First-principles data

DFT (r2SCAN) run on InAg4Mg2 (space group No. 1) finished: hull distance = 78 meV per atom, E_coh = 2.55 eV/atom, density of states at the Fermi energy = 0.29 per eV per atom, unrenormalised electronic heat capacity coefficient = 4.83 mJ/(mol K²), mass per unit volume = 7.21 g/cm^3
DFT (r2SCAN) run on Y3BC3 (space group No. 123) finished: hull distance = 10 meV per atom, E_coh = 6.49 eV/atom, density of states at the Fermi energy = 0.16 per eV per atom, unrenormalised electronic heat capacity coefficient = 2.59 mJ/(mol K²), mass per unit volume = 4.87 g/cm^3
r2SCAN+U run on YbCrF5 (space group C2/c) finished: hull distance = 0.0 meV per atom, density of states at the Fermi energy = 0.82 per eV per atom, unrenormalised electronic heat capacity coefficient = 13.44 mJ/(mol K²), mass per unit volume = 5.19 g/cm^3
DFT (r2SCAN) run on CaLa2N2 (space group Immm) finished: hull distance = 109 meV per atom, E_coh = 5.02 eV/atom, density of states at the Fermi energy = 0.36 per eV per atom, unrenormalised electronic heat capacity coefficient = 4.20 mJ/(mol K²), mass per unit volume = 5.22 g/cm^3
DFT (r2SCAN) run on Ru4ZrY (space group No. 216) finished: hull distance = 82 meV per atom, E_coh = 6.15 eV/atom, density of states at the Fermi energy = 0.55 per eV per atom, unrenormalised electronic heat capacity coefficient = 7.74 mJ/(mol K²), mass per unit volume = 9.54 g/cm^3
r2SCAN+rVV10 run on Nd2BiN (space group P4/nmm) (remark: 4f levels left out) finished: hull distance = 10 meV per atom, density of states at the Fermi energy = 0.12 per eV per atom, unrenormalised electronic heat capacity coefficient = 1.12 mJ/(mol K²), mass per unit volume = 8.21 g/cm^3, formation energy with SOC = -1.416 eV/atom
DFT (r2SCAN) run on Co4ZrY (space group No. 216) finished: hull distance = 77 meV per atom, E_coh = 4.91 eV/atom, density of states at the Fermi energy = 0.65 per eV per atom, unrenormalised electronic heat capacity coefficient = 9.24 mJ/(mol K²), mass per unit volume = 7.89 g/cm^3
DFT (r2SCAN) run on Al2Ga3Ti3 (space group No. 47) finished: hull distance = 27 meV per atom, E_coh = 4.19 eV/atom, density of states at the Fermi energy = 0.49 per eV per atom, unrenormalised electronic heat capacity coefficient = 9.12 mJ/(mol K²), mass per unit volume = 5.42 g/cm^3
DFT (r2SCAN) run on In2Zr4CN (space group No. 164) finished: hull distance = 0.0 meV per atom, E_coh = 6.02 eV/atom, density of states at the Fermi energy = 0.34 per eV per atom, unrenormalised electronic heat capacity coefficient = 6.48 mJ/(mol K²), mass per unit volume = 7.17 g/cm^3
DFT (r2SCAN) run on Ag4Pt7 (space group No. 12) finished: hull distance = 26 meV per atom, E_coh = 4.69 eV/atom, density of states at the Fermi energy = 0.74 per eV per atom, unrenormalised electronic heat capacity coefficient = 19.1 mJ/(mol K²), mass per unit volume = 17.1 g/cm^3, formation energy with SOC = -0.021 eV/atom
DFT (r2SCAN) run on Al3In2Ba3 (space group No. 194) finished: hull distance = 5 meV per atom, E_coh = 3.14 eV/atom, density of states at the Fermi energy = 0.41 per eV per atom, unrenormalised electronic heat capacity coefficient = 7.68 mJ/(mol K²), mass per unit volume = 4.85 g/cm^3
DFT (r2SCAN) run on Sn3Ir2MgCa2 (space group No. 8) finished: hull distance = 0.0 meV per atom, E_coh = 4.35 eV/atom, density of states at the Fermi energy = 0.42 per eV per atom, unrenormalised electronic heat capacity coefficient = 7.92 mJ/(mol K²), mass per unit volume = 7.89 g/cm^3, formation energy with SOC = -0.601 eV/atom
r2SCAN+U run on AmCo2Sr3O8 (space group No. 1) finished: hull distance = 69 meV per atom, density of states at the Fermi energy = 0.03 per eV per atom, unrenormalised electronic heat capacity coefficient = 1.1 mJ/(mol K²), mass per unit volume = 6.84 g/cm^3, formation energy with SOC = -2.457 eV/atom
DFT (r2SCAN) run on ThCaB8 (space group No. 65) finished: hull distance = 0.0 meV per atom, E_coh = 6.32 eV/atom, density of states at the Fermi energy = 0.16 per eV per atom, unrenormalised electronic heat capacity coefficient = 3.8 mJ/(mol K²), mass per unit volume = 5.61 g/cm^3, formation energy with SOC = -0.564 eV/atom
DFT (r2SCAN) run on Y2IrGe2 (space group C2/m) finished: hull distance = 0.0 meV per atom, E_coh = 5.64 eV/atom, density of states at the Fermi energy = 0.39 per eV per atom, unrenormalised electronic heat capacity coefficient = 4.55 mJ/(mol K²), mass per unit volume = 8.26 g/cm^3, formation energy with SOC = -1.014 eV/atom
DFT (r2SCAN) run on AgPd3Sr2 (space group No. 194) finished: hull distance = 20 meV per atom, E_coh = 3.67 eV/atom, density of states at the Fermi energy = 0.36 per eV per atom, unrenormalised electronic heat capacity coefficient = 5.16 mJ/(mol K²), mass per unit volume = 7.91 g/cm^3
DFT (r2SCAN) run on GaCaBa (space group No. 129) finished: hull distance = 31 meV per atom, E_coh = 2.66 eV/atom, density of states at the Fermi energy = 1.05 per eV per atom, unrenormalised electronic heat capacity coefficient = 7.41 mJ/(mol K²), mass per unit volume = 3.73 g/cm^3
DFT (r2SCAN) run on Sn5Pt3Eu2 (space group No. 36) finished: hull distance = 0.0 meV per atom, E_coh = 4.58 eV/atom, density of states at the Fermi energy = 0.48 per eV per atom, unrenormalised electronic heat capacity coefficient = 11.3 mJ/(mol K²), mass per unit volume = 10.91 g/cm^3, formation energy with SOC = -0.794 eV/atom
DFT (r2SCAN) run on RuCaSrO4 (space group No. 107) finished: hull distance = 61 meV per atom, E_coh = 5.41 eV/atom, density of states at the Fermi energy = 0.24 per eV per atom, unrenormalised electronic heat capacity coefficient = 3.92 mJ/(mol K²), mass per unit volume = 5.28 g/cm^3
DFT (r2SCAN) run on AlAg4Li4 (space group No. 139) finished: hull distance = 28 meV per atom, E_coh = 2.54 eV/atom, density of states at the Fermi energy = 0.32 per eV per atom, unrenormalised electronic heat capacity coefficient = 6.66 mJ/(mol K²), mass per unit volume = 5.65 g/cm^3
DFT (r2SCAN) run on Zr3RhIr2Al3 (space group P-62m) finished: hull distance = 21 meV per atom, E_coh = 6.27 eV/atom, density of states at the Fermi energy = 0.46 per eV per atom, unrenormalised electronic heat capacity coefficient = 9.81 mJ/(mol K²), mass per unit volume = 9.01 g/cm^3, formation energy with SOC = -0.987 eV/atom
DFT (r2SCAN) run on Zr4CuS8 (space group No. 216) finished: hull distance = 0.0 meV per atom, E_coh = 5.53 eV/atom, density of states at the Fermi energy = 0.28 per eV per atom, unrenormalised electronic heat capacity coefficient = 8.6 mJ/(mol K²), mass per unit volume = 4.02 g/cm^3
DFT (r2SCAN) run on La2Cu15Ag2 (space group R-3m) finished: hull distance = 45 meV per atom, E_coh = 3.86 eV/atom, density of states at the Fermi energy = 0.53 per eV per atom, unrenormalised electronic heat capacity coefficient = 23.6 mJ/(mol K²), mass per unit volume = 8.65 g/cm^3
r2SCAN+rVV10 run on Th2Ce3LaP6 (space group No. 12) finished: hull distance = 2 meV per atom, E_coh = 6.04 eV/atom, density of states at the Fermi energy = 0.51 per eV per atom, unrenormalised electronic heat capacity coefficient = 14.4 mJ/(mol K²), mass per unit volume = 6.47 g/cm^3, formation energy with SOC = -1.772 eV/atom
DFT (r2SCAN) run on AgMg2Ge (space group No. 123) finished: hull distance = 149 meV per atom, E_coh = 2.66 eV/atom, density of states at the Fermi energy = 0.28 per eV per atom, unrenormalised electronic heat capacity coefficient = 2.60 mJ/(mol K²), mass per unit volume = 5.15 g/cm^3
r2SCAN+rVV10 run on Bi2Y2Cs2S (space group No. 139) finished: hull distance = 0.0 meV per atom, E_coh = 3.90 eV/atom, density of states at the Fermi energy = 0.28 per eV per atom, unrenormalised electronic heat capacity coefficient = 4.62 mJ/(mol K²), mass per unit volume = 5.49 g/cm^3, formation energy with SOC = -1.265 eV/atom
r2SCAN+rVV10 run on Sr3Tl5Br12 (space group No. 189) finished: hull distance = 58 meV per atom, E_coh = 3.30 eV/atom, density of states at the Fermi energy = 0.40 per eV per atom, unrenormalised electronic heat capacity coefficient = 19.0 mJ/(mol K²), mass per unit volume = 5.45 g/cm^3, formation energy with SOC = -1.492 eV/atom
DFT (r2SCAN) run on InNb2Hf2 (space group No. 139) finished: hull distance = 0.0 meV per atom, E_coh = 5.75 eV/atom, density of states at the Fermi energy = 0.81 per eV per atom, unrenormalised electronic heat capacity coefficient = 9.50 mJ/(mol K²), mass per unit volume = 10.77 g/cm^3, formation energy with SOC = -0.156 eV/atom
DFT (r2SCAN) run on C15 Ir2Sc (space group No. 227) finished: hull distance = 37 meV per atom, E_coh = 6.90 eV/atom, density of states at the Fermi energy = 0.61 per eV per atom, unrenormalised electronic heat capacity coefficient = 4.29 mJ/(mol K²), mass per unit volume = 14.32 g/cm^3, formation energy with SOC = -0.825 eV/atom; vs observed: formation enthalpy = -199 kJ/mol, or -0.687 eV per atom (by direct synthesis calorimetry)
DFT (r2SCAN) run on InRhNd (space group No. 189) finished: hull distance = 6 meV per atom, density of states at the Fermi energy = 0.71 per eV per atom, unrenormalised electronic heat capacity coefficient = 5.04 mJ/(mol K²), mass per unit volume = 8.95 g/cm^3; vs observed: density = 9.1 g/cm³ (Fe2P type)
DFT (r2SCAN) run on Ga7Au4Y3 (space group No. 12) finished: hull distance = 2 meV per atom, E_coh = 3.96 eV/atom, density of states at the Fermi energy = 0.28 per eV per atom, unrenormalised electronic heat capacity coefficient = 9.1 mJ/(mol K²), mass per unit volume = 9.61 g/cm^3, formation energy with SOC = -0.697 eV/atom
DFT (r2SCAN) run on AgPdSb4 (space group No. 14) finished: hull distance = 84 meV per atom, E_coh = 2.95 eV/atom, density of states at the Fermi energy = 0.49 per eV per atom, unrenormalised electronic heat capacity coefficient = 7.02 mJ/(mol K²), mass per unit volume = 7.93 g/cm^3, formation energy with SOC = -0.088 eV/atom